Simulation summary

Q: What does r2SCAN meta-GGA give for glassy (TiO₂)₀.₆₅₂(Al₂O₃)₀.₀₈₇(TeO₂)₀.₂₆₁ (remark: a learned potential made the glass)?
A: The low-frequency dielectric constant is 24.374.

Q: What does r2SCAN meta-GGA give for MgMn₂N₂ (P4₂/nmc)?
A: The net spin moment is 0.00 μ_B/atom.

Q: What does DFT (PBEsol) give for ZnTe?
A: The theoretical largest E_g near the Fermi energy is 1.235 eV and the theoretical HOMO-LUMO gap is 1.235 eV.
When it is measured, the band gap is 2.26 eV (cubic, 300 K).

Q: What does r2SCAN+U+rVV10 give for α-CrF4 (P42/mnm)?
A: The highest phonon frequency ω_max is 844 1/cm, the highest zone-center longitudinal optical phonon frequency is 837 1/cm, the average phonon frequency is 338 1/cm, the T_D derived from the average phonon frequency is 648 K, the widest gap in the phonon density of states is 0 1/cm and the zero-point energy is 62.8 meV atom⁻¹.

Task: estimate the r2SCAN meta-GGA result for Sr₅Cu (Cm).
Answer: bare plasma frequency ω_pl 1.60 eV, RMS Fermi velocity 2.86 ×10⁵ m/s, interconnect figure of merit ρλ 63.3 ×10⁻¹⁶ Ω m², plasma frequency along the direction where it is lowest 1.28 eV, highest plasma frequency ω_p in any direction 1.82 eV and product of resistivity and electron mean free path along the most favourable axis 50.4 ×10⁻¹⁶ Ω m²

Task: estimate the r2SCAN+U result for Mn₃Ga₂O₈ (C2/m).
Answer: highest phonon frequency ω_max 797 1/cm, highest zone-center longitudinal optical phonon frequency 797 1/cm, average phonon frequency 399 1/cm, T_D derived from the average phonon frequency 766 K, widest gap in the phonon density of states 13 1/cm and zero-point energy 74.2 meV atom⁻¹

Task: estimate the r2SCAN+rVV10 result for CuPt-ordered InAs₀.₅P₀.₅ (R3m).
Answer: m_e* (DOS) 0.044 m₀, effective density of states at the conduction band edge at 300 K 2.3e+17 per cm³, CB1–CB2 separation 0.88 eV, effective mass (holes) 0.41 m₀, density of states effective mass of holes 0.99 m₀ and effective density of states in the valence band at 300 K 2.5e+19 per cm³

Q: What does r2SCAN+rVV10 give for HgZrS₂ (P2/m)?
A: The theoretical SOC-corrected band gap is 0.00 eV.

Q: What does r2SCAN meta-GGA give for SiC (P3m1) (-1.5% uniaxial strain along [11-20])?
A: The lowest zone-center optical phonon frequency (negative if imaginary) is 170.6 1/cm.

Task: estimate the r2SCAN+rVV10 result for ReH₇C₂O₅ (P1̄).
Answer: hole effective mass at 19° from the a axis 14 m₀ and m_h* (18° from c) 29 m₀

Task: estimate the SevenNet-0 (machine-learned potential) result for CoCu₃Al₆ (P3m1).
Answer: volume per atom 14.5 A^3/atom

Q: What does r2SCAN+SOC give for electron transport in Sr₂CaTe₃ (P3̄m1)?
A: The maximum S²σ/τ at 300 K is 10 ×10¹⁰ W/(m K² s), the maximum S²σ/τ at 600 K is 29 ×10¹⁰ W/(m K² s) and the maximum S²σ/τ at 900 K is 51 ×10¹⁰ W/(m K² s).

Task: estimate the r2SCAN meta-GGA result for SrMg₂RuGa (P4/mmm).
Answer: wavelength of the dip in reflectivity 450 nm and reflectance at the dip 33 %

Q: What does r2SCAN+rVV10 give for CsTmCdTe₃ (Cmcm)?
A: The volume per atom is 36.3 A^3/atom.
Experiment gives it a volume of 36.54 Å³/atom (293 K, diffraction).

Task: estimate the r2SCAN+rVV10 result for PbBi6S10 (R-3m).
Answer: splitting of the top two valence bands 0.03 eV

Q: What does r2SCAN meta-GGA give for SrPd₅As₂ (Immm)?
A: The bare plasma frequency ω_pl is 3.27 eV, the RMS Fermi velocity is 3.25 ×10⁵ m/s, the interconnect figure of merit ρλ is 16.8 ×10⁻¹⁶ Ω m², the plasma frequency along the direction where it is lowest is 2.96 eV, the highest plasma frequency ω_p in any direction is 3.65 eV and the product of resistivity and electron mean free path along the most favourable axis is 14.4 ×10⁻¹⁶ Ω m².

Q: What does r2SCAN meta-GGA give for CuPdRhSe₄ (Imma)?
A: The copper 3d density of states at the Fermi energy per eV per copper atom is 0.29, the palladium 4d density of states at the Fermi energy per eV per palladium atom is 0.16, the rhodium 4d density of states at the Fermi energy per eV per rhodium atom is 0.17 and the selenium 4p density of states at the Fermi energy per eV per selenium atom is 0.37.

Task: estimate the r2SCAN meta-GGA result for Ag₂In₂SiS₆ (Cc) (at 300 K).
Answer: phonon thermal conductivity along the a axis 0.62 W/m-K, lattice contribution to the b-axis thermal conductivity 0.51 W/m-K and lattice part of the thermal conductivity along c 0.74 W/m-K

Q: What does r2SCAN+U give for BiCrGeO₆ (P4₂nm)?
A: The stiffness matrix element C11 is 256 GPa, the stiffness matrix element C12 is 173 GPa, the stiffness matrix element C13 is 141 GPa, the stiffness matrix element C33 is 450 GPa, the stiffness matrix element C44 is 105 GPa and the stiffness matrix element C66 is 208 GPa.

Task: estimate the DFT (PBEsol) result for a neutral Al vacancy in FeCoAl2 (P4/mmm) (under +2.25% of biaxial strain in the (001) plane, 32-atom cell).
Answer: near-Fermi-level density of states (DOS, window half-width ≈ 0.4 eV) 0.798 states/eV per atom, spin polarisation near the Fermi level -23.48 %, cell spin magnetic moment 6.492 μB and maximum atom-resolved spin moment 1.733 μB

Task: estimate the PBE0 result for In2Ga2SbAs3 (C2) (remark: doubtful: it includes the strain energy of another functional's geometry).
Answer: excess enthalpy over a mechanical mixture of I4̄2d InGaAs₂ and I4̄2d InGaSb₂ 16.62 meV atom⁻¹

Q: What does DFT (PBEsol) give for LaY2Pd9 (P4/mmm)?
A: The near-Fermi-level density of states (DOS, window half-width ≈ 0.4 eV) is 0.543 states/eV per atom.

Task: estimate the the learned potential PET-MAD, at its own relaxed structure and not DFT's result for Ir₂B (Imm2).
Answer: volume after relaxation with a machine learning potential 12.48 A^3/atom, formation energy ΔE_f with structures relaxed and evaluated by a machine-learned interatomic potential -0.166 eV/atom and formation energy with respect to competing phases, with relaxations and energies from the same ML interatomic potential 70 meV atom⁻¹

Q: What does r2SCAN meta-GGA give for PtCuAl₂ (Fm3̄m)?
A: The N(E_F) with SOC is 0.21 per eV per atom and the E_coh (SOC) is 4.74 eV/atom.